Computed values

According to r²SCAN+U+rVV10, Mg4NiO4(OH)2 (P-3m1) has a ⟨q_Bader⟩(Mg) of 1.75 e, a ⟨q_Bader⟩(Ni) of 1.27 e, a ⟨q_Bader⟩(O) of -1.56 e and a ⟨q_Bader⟩(H) of 0.56 e.
According to r2SCAN, the ruthenium selenide Ru3Se8 (No. 148) has a density of states at the Fermi energy of 0.50 per eV per atom.
At the r²SCAN+U level, KTlPu2Br8 (P2/m) shows a formation energy relative to the convex hull of 55 meV atom⁻¹ and a density ρ of 4.83 g/cm^3.
At the PBEsol level, the intermetallic Nb3W(110) surface (No. 225) shows an electron work function of 4.62 eV.
According to r2SCAN, wurtz-stannite MgCu2SiSe4 (+2.4% axial strain in the [010] direction) (remark: doubtful) has a mean electronic dielectric constant ε∞ of 7.051 and an orientationally averaged refractive index in the long-wavelength limit of 2.655.
According to r²SCAN+rVV10 shifted to the HSE06 gap, ordered Sb2Se0.75S2.25 (No. 2) has a theoretical absorption onset relative to the band gap of 0.15 eV, a direct absorption edge (α = 10 μm⁻¹) of 2.25 eV, a coefficient of direct absorption for 589 nm light of 6.4 per μm and an ideal PCE at 0.5 μm absorber thickness (direct transitions only) of 23.9 %.
According to HSE06, interstitial O in amorphous In2O3 (mean over sites) (remark: this method failed its lab check; a learned potential made the glass; often metastable) has a (0/−1) acceptor level above the valence band of 2.60 eV and a (0/−1) acceptor level below the conduction band of -0.48 eV.
According to r²SCAN+U, the calcium cobalt niobium oxide Ca5Co2Nb4O18 (No. 7) has a formation energy of -2.90 eV/atom.
According to WC, Li2HgSiSe4 (No. 121) has a directional harmonic mean hole mass ⟨1/mh*⟩⁻¹ of 1.259 mₑ, a Hill shear modulus of 11.87 GPa, an E_Hill of 32.27 GPa, a C11 of 56.22 GPa and a C12 of 41.78 GPa.
At the PET-OMAD-S (machine-learned potential) level, La2Pd2PBiO2 (No. 99) (at 2.5 GPa) shows a lowest zone-center optical phonon frequency (negative if imaginary) of -57.65 cm⁻¹.
At the r2SCAN level, the barium niobium copper arsenide BaNbCuAs2 (No. 119) shows a resistivity ρ at 300 K of 97.2 uOhm cm.
At the r²SCAN+SOC level, p-type carriers in InP4N7 (No. 31) shows a 600 K Seebeck coefficient when doped to 1e+18 carriers per cubic centimeter of 737 μV/K, a 600 K Seebeck coefficient when doped to 1e+19 carriers per cubic centimeter of 538 μV/K, a 600 K Seebeck coefficient when doped to 1e+20 carriers per cubic centimeter of 341 μV/K and a 600 K Seebeck coefficient when doped to 1e+21 carriers per cubic centimeter of 153 μV/K.
At the r²SCAN with HSE06 band edges level, a missing Zn atom in ordered Mg0.8Zn0.2O (No. 12) (remark: further charges may be stable) shows a zero-phonon line for electron capture in charge state -1 of 3.90 eV, a reorganization energy for electron capture by the q = -1 defect of 1.26 eV, an average phonon energy for electron capture in charge state -1 of 65 meV, a lower limit of the Huang-Rhys parameter for electron capture at q = -1 of 19.3, a classical barrier height Eb for radiationless electron capture at defect charge -1 of 1.37 eV and a peak emission energy Eem for electron capture at charge -1 (if radiative) of 2.63 eV.
At the r²SCAN+rVV10 level, the potassium erbium telluride KErTe2 (No. 166) shows a cell volume per atom of 34.2 Å^3/atom. As measured, KErTe2 (R-3m) has a volume of 34.06 Å³/atom (diffraction).
According to r2SCAN, the (10-1) face of scandium sulfide Sc5S6 (No. 12) (Sc5S6 termination above Sc5S6) has an electron work function of 3.19 eV.
At the r²SCAN+U level, the francium cobalt vanadium fluoride FrCoVF6 (No. 12) shows a magnetic ordering (Curie) temperature of 8.1 K, a magnetic transition temperature (MFA) of 20 K, a θCW of -35 K, a magnon bandwidth of 7.3 meV, a spin-wave stiffness constant D of 36 meV Å² and an exchange stiffness A of 0.10 pJ/m.
At the r²SCAN+rVV10 level, the potassium actinium tin sulfide KAcSnS4 (No. 11) shows a formation energy relative to the convex hull of 23 meV atom⁻¹, an energy of cohesion of 4.43 eV/atom, a density ρ of 4.23 g/cm^3 and a formation energy with SOC of -1.495 eV/atom.
At the r2SCAN level, Y2ScCSb (No. 123) shows a position of the reflectivity dip of 490 nm and a reflectivity at the dip of 30 %.
According to r²SCAN+U, the calcium vanadium oxide CaVO3 (No. 2) (remark: has imaginary modes; without LO-TO splitting) has a highest Γ-point phonon frequency of 774 cm⁻¹.
According to HSE06, Nb9AsO25 (P4/n) has an electron effective mass of 1.04 mₑ.
According to r2SCAN, La2Fe2Si2N (No. 12) has an electron occupation of the 5d subshell per lanthanum atom of 2.1, a La 5d-band center vs. EF (occupied states) of -2.68 eV, an electron occupation of the 4f subshell per lanthanum atom of 0.2, a La 4f-band center vs. EF (occupied states) of -2.00 eV, an electron occupation of the 3d subshell per iron atom of 6.7 and a Fe 3d-band center vs. EF (occupied states) of -2.68 eV.
According to r²SCAN+SOC, SrRh2(P2O7)2 (No. 2) has a Seebeck coefficient along the most conductive principal axis at 900 K without doping of -999 μV/K, a Seebeck coefficient S of the undoped material at 900 K along the axis of second-highest conductivity of -167 μV/K and an intrinsic thermopower along the third most conductive direction at 900 K of 560 μV/K.
According to r²SCAN+rVV10, a film of IrO2(110) [P42/mnm] on SnO2(100) [P42/mnm] has a minimum atom–atom distance between film and substrate of 2.06 angstrom and an interface dipole Δ of -0.744 eV.
At the r²SCAN+rVV10 level, the potassium niobium lead arsenide K8NbPbAs5 (No. 15) shows a formation energy relative to the convex hull of 0.0 meV atom⁻¹, an energy of cohesion of 2.79 eV/atom, a density ρ of 3.36 g/cm^3 and a formation energy with SOC of -0.618 eV/atom.
At the HSE06 level, K3YSi2O7 (No. 194) shows a theoretical Eg^dir of 5.18 eV and a theoretical band gap with SOC of 5.18 eV.
At the r²SCAN+rVV10 level, CO2 (R-3c) shows a cell volume per atom of 13.5 Å^3/atom. Experiment gives CO2 (Pa-3) a volume of 14.82 Å³/atom (150 K, diffraction).
According to r2SCAN, the copper gold germanide Cu6Au2Ge (No. 10) has a reflectivity (450 nm) of 61 %, a reflectivity (550 nm) of 69 %, a reflectivity (633 nm) of 72 % and a reflectivity (650 nm) of 73 %.
At the r2SCAN level, the barium aluminum fluoride BaAlF5 (No. 19) (evaluated at temperature T = 300 K) shows a κL along a in a single 100 nm grain of 1.7 W/(m·K), a κL along b in a single 100 nm grain of 1.3 W/(m·K) and a single-grain lattice thermal conductivity κl (c axis, 100 nm grain) of 1.2 W/(m·K).
According to r2SCAN, intermetallic Ti6Pd5Pt (No. 71) has an average Bader volume of Ti of 10.6 Å^3, an average Bader volume of Pd of 19.8 Å^3 and an average Bader volume of Pt of 22.5 Å^3.
According to r²SCAN with HSE06 band edges, a Tb/CdTe(001) Schottky junction (remark: this method failed a lab check: a barrier's change between two contacts on one III–V crystal; this method failed a lab check: a barrier's change between two nitrides or other such compounds on Si or Ge; 4f levels left out) has a Schottky barrier height for electrons of 0.118 eV and a Schottky barrier height for holes of 1.13 eV.
At the r2SCAN level, intermetallic LaCu2GaAl (No. 129) shows a La 5d PDOS at EF (states/eV/La atom) of 1.23, a La 4f PDOS at EF (states/eV/La atom) of 0.087, a Cu 3d PDOS at EF (states/eV/Cu atom) of 0.15, a Ga 4s PDOS at EF (states/eV/Ga atom) of 0.040, a Ga 4p PDOS at EF (states/eV/Ga atom) of 0.51 and an Al 3p PDOS at EF (states/eV/Al atom) of 0.78.
At the r2SCAN level, the (101) face of FeGe16Si6O44(PO4) (No. 1) (remark: perhaps lowered by a distortion) shows a surface formation energy of 1.31 J m⁻².